Computed values

| formula | method | result | expt. |
|---|---|---|---|
| Nb$_2$AlC MAX phase | r²SCAN | electron–phonon coupling constant λ 0.35; relative contribution of the three lowest phonon branches to λ 20 %; superconducting transition temperature 0.14 K; T$_c$ (anisotropic) 0.16 K; Tc (McMillan) 0.15 K; T$_c$^AD 0.16 K | superconducting temperature 0.44 K (roughly) |
| Hf$_2$AlN MAX phase | PBEsol+SOC | electron–phonon coupling constant λ 0.30; relative contribution of the three lowest phonon branches to λ 17 %; superconducting transition temperature 0.00 K; T$_c$ (anisotropic) 0.00 K; electronic heat capacity coefficient renormalised by electron-phonon coupling 4.2 mJ/(K² mol of formula units); density of states at the Fermi level for both spins 0.34 per eV per atom | - |